DFT results

Crystal; Symmetry; Case; Theory; Remark; Result; experiment
ordered Cd0.8Hg0.2S0.8Te0.2; Cm; -; PET-MAD-S 1.6 (machine-learned potential); -; bulk modulus 54 GPa; -
Sr4PBiO; I4mm; -; PET-MAD-S 1.6 (machine-learned potential); -; "shear modulus (Hill average) 28.91 GPa; Young's modulus (Hill average) 70.22 GPa; elastic constant C11 85.66 GPa; elastic constant C12 24.34 GPa; elastic constant C13 18.55 GPa; elastic constant C33 76.11 GPa"; -
MnAlZrO5; P2_1/c; -; r2SCAN+U; -; volume 10.2 Å³/atom; -
AlSeBr7; Pc; -; r2SCAN+rVV10; -; "energy above hull 0.0 meV/atom; cohesive energy 2.52 eV/atom; density 3.67 g/cm³"; -
Ag2MgGeS4; Pmn2_1; -; r2SCAN meta-GGA; -; highest polar longitudinal frequency 417 cm-1; -
Ru2PN3; Pm; -; MACE-MPA-0 (machine-learned potential); -; energy of formation 0.21 eV/atom; -
Sc4SnBiN2; P-6m2; -; r2SCAN meta-GGA; -; "interband ε2 (3 eV) 8.4; interband ε2 (5 eV) 8.6"; -
CdAlSbTe; R3m; -; HSE06's gap, shifted by Allen-Heine-Cardona theory (r2SCAN) and a learned potential's expansion (of a structure that only it relaxed); -; band gap at 300 K, with r2SCAN's phonons 1.53 eV; -
TaVRhPt; Pmmm; -; r2SCAN meta-GGA; -; "states at Fermi level with spin-orbit coupling 0.55 per eV per atom; cohesive energy with spin-orbit coupling 6.25 eV/atom"; -
CdZn7Se8; F-43m; Li on Zn's site, site 4b at 0.5 0.5 0.5; HSE06 hybrid DFT; -; "transition level above valence band (0/-1) 0.12 eV; transition level below conduction band (0/-1) 2.09 eV"; -
HfOS; P2_13; oxygen-site chlorine (Cl_O), under the most favorable growth conditions for the defect; r2SCAN with HSE06 band edges; -; "formation energy with Fermi level at valence band top (charge +1) -0.51 eV; formation energy with Fermi level at valence band top (charge 0) 3.22 eV"; -
BaGaSi; P-6m2; -; r2SCAN meta-GGA; -; "states at the Fermi level per eV per atom of its element (Ba 5d) 0.67; states at the Fermi level per eV per atom of its element (Ga 4s) 0.018; states at the Fermi level per eV per atom of its element (Ga 4p) 0.27; states at the Fermi level per eV per atom of its element (Si 3p) 0.17"; -
TlReF6; C2/m; -; r2SCAN meta-GGA; -; "electrons per atom (filled shells, Tl 6s) 2.0; band centre from the valence band top (filled shells, Tl 6s) -3.10 eV; electrons per atom (filled shells, Tl 6p) 0.3; band centre from the valence band top (filled shells, Tl 6p) -5.54 eV; electrons per atom (filled shells, Re 5d) 4.0; band centre from the valence band top (filled shells, Re 5d) -5.09 eV"; -
CoIn2SnO6; R3; T = 300 K; r2SCAN+U; -; "frequency below which heat is carried (50%) 60 cm-1; frequency below which heat is carried (90%) 148 cm-1"; -
Na4Ce3MnS8; R-3m; -; HSE06 hybrid DFT; -; computed band gap 1.14 eV; -
Ba2HfTe2S2; I4/mmm; hole carriers; r2SCAN + spin-orbit coupling; The undoped crystal's own electrons and holes change the coefficient by 10 μV/K or more up to 10¹⁸ per cm³ at 300 K, up to 10¹⁹ at 600 K and up to 10²⁰ at 900 K, and the second set's often at heavier doping and lower temperature too. Those values, of which some even have their sign reversed, hang on the gap, and on giving electrons and holes the same relaxation time. r2SCAN usually makes a gap too narrow. HSE06 gives these bands a gap of 0.56 eV; "Seebeck coefficient at 600 K (doping 1e+18 per cm³) -27 μV/K; Seebeck coefficient at 600 K (doping 1e+19 per cm³) 230 μV/K; Seebeck coefficient at 600 K (doping 1e+20 per cm³) 151 μV/K; Seebeck coefficient at 600 K (doping 1e+21 per cm³) 64 μV/K"; -
Hf2Ni2Bi; P4/mbm; -; r2SCAN meta-GGA; -; "plasma frequency 3.35 eV; rms Fermi velocity 4.67 ×10⁵ m/s; resistivity times mean free path 21.5 ×10⁻¹⁶ Ω m²; lowest plasma frequency 2.62 eV; highest plasma frequency 4.46 eV; resistivity times mean free path along best axis 12.3 ×10⁻¹⁶ Ω m²"; -
TiV2W; Fm-3m; -; r2SCAN meta-GGA; -; "interband ε2 (0.5 eV) 33; interband ε2 (0.75 eV) 35; interband ε2 (1 eV) 36; interband ε2 (1.25 eV) 25; interband ε2 (1.5 eV) 21; interband ε2 (2 eV) 19"; -
MgYCu2Si2; P-3m1; -; PET-OMat-S (machine-learned potential); -; "shear modulus (Hill average) 56.44 GPa; Young's modulus (Hill average) 140.4 GPa; elastic constant C11 210.7 GPa; elastic constant C12 67.54 GPa; elastic constant C13 50.45 GPa; elastic constant C33 110.9 GPa"; -
Cd5S3SeTe; Imm2; (010) surface, 4.3 Å film; BEEF-vdW; -; surface ionization energy 5.47 eV; -
ordered Bi2S1.5Te1.5; Cm; (0001) biaxial strain, ε = +3%; r2SCAN+D3(BJ); -; "hole mass (harmonic mean over directions) 1.724 m_e; energy relative to the unstrained cell 13.76 meV/atom; mean in-plane stress, positive in tension 2.369 GPa"; -
Hf2MoC3; C2/m; -; PBEsol+DMFT; -; "largest lasting moment of a d shell in the paramagnet 0.093 μB; largest instantaneous moment of a d shell 1.740 μB; mass enhancement of the quasiparticles 1.065"; -
Co2HfGe; Cmcm; -; r2SCAN meta-GGA; -; "energy above hull 49 meV/atom; cohesive energy 5.35 eV/atom; density 10.8 g/cm³; formation energy with spin-orbit coupling -0.425 eV/atom"; -
amorphous SiO2; -; oxygen-site nitrogen (N_O), average over sites; HSE06 hybrid DFT; "this method failed its lab check; a learned potential made the glass; HSE06 spreads holes too much in silica"; "transition level above valence band (+1/0) 1.19 eV; transition level below conduction band (+1/0) 6.30 eV; transition level above valence band (0/-1) 3.83 eV; transition level below conduction band (0/-1) 3.66 eV"; -
Y5SnSe4; I4/m; -; r2SCAN+rVV10; -; "colour CIELAB (L*) 60; colour CIELAB (a*) -3; colour CIELAB (b*) -5; colour CIELAB (C*) 6"; -
scheelite-type ScVO4; I41/a; +1.5% biaxial strain in the (001) plane; r2SCAN+D3(BJ); without LO-TO splitting; top optical phonon 829 cm-1; unstrained ScVO4 (I41/a): highest zone-centre phonon 826.1 cm⁻¹ (powder, Raman)
Na3Sm4BiRh5Ta3O24; P21/m; -; r2SCAN meta-GGA; -; energy of formation -2.42 eV/atom; -
ScAu4Zn3; P4/mmm; -; r2SCAN meta-GGA; -; energy of formation -0.41 eV/atom; -
TiV2Te6; C2/m; -; r2SCAN + spin-orbit coupling; -; spin magnetisation 0.16 T; -
Zr2Nb2AlGa; Cmcm; -; HSE06 hybrid DFT; -; computed band gap 0.00 eV; -
Ni4Pt4Cu; I4/mmm; (110) biaxial strain, ε = +3%; MACE-MPA-0 (machine-learned potential); -; "energy relative to the unstrained cell 12.90 meV/atom; mean in-plane stress, positive in tension 4.699 GPa"; -
Ba2La4Bi3N2; I4/mmm; -; r2SCAN+rVV10; -; "nearest neighbours (La–N) 2.54 Å; nearest neighbours (Ba–N) 2.75 Å; nearest neighbours (La–Bi) 3.40 Å"; -